1. Mg2CdTe3 (magnesium cadmium telluride) (space group #9), 300 K: r²SCAN+rVV10 lattice thermal conductivity 4.5 W/(m K), isotopically pure lattice thermal conductivity 4.6 W/(m K), lattice thermal conductivity in 100 nm grains 2.0 W/(m K), lattice thermal diffusivity 3.8 mm²/s, isochoric heat capacity 1.17 MJ/(m³ K), heat capacity weighted anharmonic linewidth percent of frequency 1.2
2. Cd4ZnTe5 (cadmium zinc telluride) (space group #160), 300 K: r²SCAN+rVV10 lattice thermal conductivity (a) 3.8 W/(m K), lattice thermal conductivity (b) 3.8 W/(m K), lattice thermal conductivity (c) 3.5 W/(m K)
3. La3Si2O8Cl (space group #15), 600 K: r2SCAN lattice thermal conductivity 1.1 W/(m K), isotopically pure lattice thermal conductivity 1.1 W/(m K), lattice thermal conductivity in 100 nm grains 1.0 W/(m K), lattice thermal diffusivity 0.43 mm²/s, isochoric heat capacity 2.53 MJ/(m³ K), heat capacity weighted anharmonic linewidth percent of frequency 7.6
4. LiZnPSe4 (space group #82), 600 K: r²SCAN+rVV10 lattice thermal conductivity 1.2 W/(m K), isotopically pure lattice thermal conductivity 1.2 W/(m K), lattice thermal conductivity in 100 nm grains 0.96 W/(m K), lattice thermal diffusivity 0.73 mm²/s, isochoric heat capacity 1.66 MJ/(m³ K), heat capacity weighted anharmonic linewidth percent of frequency 6.6
5. CoNi3Si8 (cobalt nickel silicide) (space group #221), 600 K: r2SCAN (remark: metallic, and in good metals electrons carry most of the heat; by r2SCAN, their part is 93 W/(m K) at 300 K; the lattice part leaves out scattering by electrons, so may be too high) lattice thermal conductivity 17 W/(m K), isotopically pure lattice thermal conductivity 18 W/(m K), lattice thermal conductivity in 100 nm grains 13 W/(m K), lattice thermal diffusivity 5.5 mm²/s, isochoric heat capacity 3.10 MJ/(m³ K), heat capacity weighted anharmonic linewidth percent of frequency 0.97
6. Pb2(BO3)Br (space group #150), 300 K: r2SCAN lattice thermal conductivity (a) 1.1 W/(m K), lattice thermal conductivity (b) 1.1 W/(m K), lattice thermal conductivity (c) 0.54 W/(m K)
7. CuGeO3 (space group #12), 600 K: r²SCAN+rVV10 lattice thermal conductivity (a) 2.6 W/(m K), lattice thermal conductivity (b) 13 W/(m K), lattice thermal conductivity (c) 2.1 W/(m K)
8. inverse spinel CuCo2O4 (space group #74), 600 K: r²SCAN+U lattice thermal conductivity 18 W/(m K), isotopically pure lattice thermal conductivity 18 W/(m K), lattice thermal conductivity in 100 nm grains 10 W/(m K), lattice thermal diffusivity 4.6 mm²/s, isochoric heat capacity 3.89 MJ/(m³ K), heat capacity weighted anharmonic linewidth percent of frequency 1.3
9. K2Mo2O7 (potassium molybdenum oxide) (space group #2), 300 K: r2SCAN lattice thermal conductivity (a) 0.71 W/(m K), lattice thermal conductivity (b) 1.1 W/(m K), lattice thermal conductivity (c) 0.80 W/(m K)
10. LaRhO3 (space group Pnma), at 600 K: r2SCAN lattice thermal conductivity (a) 3.1 W/(m K), lattice thermal conductivity (b) 3.0 W/(m K), lattice thermal conductivity (c) 3.1 W/(m K)
11. MgHfN2 (magnesium hafnium nitride) (space group #141), 300 K: r2SCAN lattice thermal conductivity (a) 16 W/(m K), lattice thermal conductivity (b) 16 W/(m K), lattice thermal conductivity (c) 14 W/(m K)
12. Ba3(BO3)P (space group P63/mmc), at 300 K: r2SCAN lattice thermal conductivity (a) 1.9 W/(m K), lattice thermal conductivity (b) 1.9 W/(m K), lattice thermal conductivity (c) 1.5 W/(m K)
13. Mg2GeO4 (space group #62), 600 K: r2SCAN lattice thermal conductivity (a) 2.6 W/(m K), lattice thermal conductivity (b) 4.5 W/(m K), lattice thermal conductivity (c) 4.7 W/(m K)
14. PrBi2O4Cl (space group P4/mmm), at 300 K: r2SCAN lattice thermal conductivity 5.3 W/(m K), isotopically pure lattice thermal conductivity 5.3 W/(m K), lattice thermal conductivity in 100 nm grains 4.1 W/(m K), lattice thermal diffusivity 2.6 mm²/s, isochoric heat capacity 2.02 MJ/(m³ K), heat capacity weighted anharmonic linewidth percent of frequency 3.4
15. YScN2 (yttrium scandium nitride) (space group #166), 300 K: r2SCAN lattice thermal conductivity 15 W/(m K), isotopically pure lattice thermal conductivity 15 W/(m K), lattice thermal conductivity in 100 nm grains 9.9 W/(m K), lattice thermal diffusivity 5.8 mm²/s, isochoric heat capacity 2.55 MJ/(m³ K), heat capacity weighted anharmonic linewidth percent of frequency 1.8
16. Cu3MgScSe4 (copper magnesium scandium selenide) (space group #215), 300 K: r2SCAN lattice thermal conductivity 2.3 W/(m K), isotopically pure lattice thermal conductivity 2.3 W/(m K), lattice thermal conductivity in 100 nm grains 1.3 W/(m K), lattice thermal diffusivity 1.3 mm²/s, isochoric heat capacity 1.79 MJ/(m³ K), heat capacity weighted anharmonic linewidth percent of frequency 3.8
17. CsZn4P3 (cesium zinc phosphide) (space group #123), 300 K: r2SCAN lattice thermal conductivity 2.1 W/(m K), isotopically pure lattice thermal conductivity 2.1 W/(m K), lattice thermal conductivity in 100 nm grains 1.6 W/(m K), lattice thermal diffusivity 1.1 mm²/s, isochoric heat capacity 1.81 MJ/(m³ K), heat capacity weighted anharmonic linewidth percent of frequency 5.1
18. La2SF4 (space group #166), 300 K: r2SCAN lattice thermal conductivity 3.0 W/(m K), isotopically pure lattice thermal conductivity 3.0 W/(m K), lattice thermal conductivity in 100 nm grains 2.4 W/(m K), lattice thermal diffusivity 1.3 mm²/s, isochoric heat capacity 2.30 MJ/(m³ K), heat capacity weighted anharmonic linewidth percent of frequency 4.0
19. AgGaSiSe4 (space group I-4), at 600 K: r²SCAN+rVV10 lattice thermal conductivity (a) 1.1 W/(m K), lattice thermal conductivity (b) 1.1 W/(m K), lattice thermal conductivity (c) 1.1 W/(m K)
20. Be2SnGeAs4 (space group #82), 600 K: r2SCAN lattice thermal conductivity (a) 14 W/(m K), lattice thermal conductivity (b) 14 W/(m K), lattice thermal conductivity (c) 12 W/(m K)
21. CrVMo2O6 (space group R3), at 300 K: r²SCAN+U lattice thermal conductivity 26 W/(m K), isotopically pure lattice thermal conductivity 26 W/(m K), lattice thermal conductivity in 100 nm grains 13 W/(m K), lattice thermal diffusivity 9.0 mm²/s, isochoric heat capacity 2.84 MJ/(m³ K), heat capacity weighted anharmonic linewidth percent of frequency 0.77
22. chalcopyrite AgInTe2, 300 K: r²SCAN+rVV10 lattice thermal conductivity (a) 1.6 W/(m K), lattice thermal conductivity (b) 1.6 W/(m K), lattice thermal conductivity (c) 1.7 W/(m K); vs experiment: thermal conductivity = 2.05 W/(m K) (polycrystal, 295 K, laser flash), thermal conductivity = 1.55 W/(m K) (chalcopyrite)
23. Ba5TeS4 (space group #12), 300 K: r²SCAN+rVV10 lattice thermal conductivity (a) 2.8 W/(m K), lattice thermal conductivity (b) 3.3 W/(m K), lattice thermal conductivity (c) 3.0 W/(m K)
24. NbV2O6 (niobium vanadium oxide) (space group #1), 600 K: r²SCAN+U lattice thermal conductivity (a) 4.9 W/(m K), lattice thermal conductivity (b) 4.1 W/(m K), lattice thermal conductivity (c) 4.6 W/(m K)
25. AgBi2RhO6 (silver bismuth rhodium oxide) (space group #146), 300 K: r2SCAN lattice thermal conductivity 1.2 W/(m K), isotopically pure lattice thermal conductivity 1.2 W/(m K), lattice thermal conductivity in 100 nm grains 1.1 W/(m K), lattice thermal diffusivity 0.51 mm²/s, isochoric heat capacity 2.46 MJ/(m³ K), heat capacity weighted anharmonic linewidth percent of frequency 5.0
26. Ba3SrRu2O9 (barium strontium ruthenium oxide) (space group #164), 300 K: r2SCAN lattice thermal conductivity (a) 2.3 W/(m K), lattice thermal conductivity (b) 2.3 W/(m K), lattice thermal conductivity (c) 1.7 W/(m K)
27. BaPd2S4 (space group P21/m), at 600 K: r2SCAN lattice thermal conductivity (a) 1.4 W/(m K), lattice thermal conductivity (b) 1.9 W/(m K), lattice thermal conductivity (c) 1.1 W/(m K)
28. BaZn2Si2O7 (space group #63), 600 K: r2SCAN lattice thermal conductivity 1.6 W/(m K), isotopically pure lattice thermal conductivity 1.6 W/(m K), lattice thermal conductivity in 100 nm grains 1.4 W/(m K), lattice thermal diffusivity 0.60 mm²/s, isochoric heat capacity 2.63 MJ/(m³ K), heat capacity weighted anharmonic linewidth percent of frequency 5.3
29. LiMgAsO4 (space group Pnma), at 300 K: r2SCAN lattice thermal conductivity (a) 2.5 W/(m K), lattice thermal conductivity (b) 4.0 W/(m K), lattice thermal conductivity (c) 3.7 W/(m K)
30. MgCoF6 (space group R-3), at 300 K: r²SCAN+U lattice thermal conductivity (a) 7.8 W/(m K), lattice thermal conductivity (b) 7.8 W/(m K), lattice thermal conductivity (c) 11 W/(m K)
31. BiAl2SbO8 (space group #65), 300 K: r2SCAN lattice thermal conductivity (a) 27 W/(m K), lattice thermal conductivity (b) 20 W/(m K), lattice thermal conductivity (c) 27 W/(m K)
32. Al2BiP (aluminum bismuth phosphide) (space group #122), 300 K: r²SCAN+rVV10 lattice thermal conductivity 23 W/(m K), isotopically pure lattice thermal conductivity 23 W/(m K), lattice thermal conductivity in 100 nm grains 5.2 W/(m K), lattice thermal diffusivity 16 mm²/s, isochoric heat capacity 1.44 MJ/(m³ K), heat capacity weighted anharmonic linewidth percent of frequency 0.55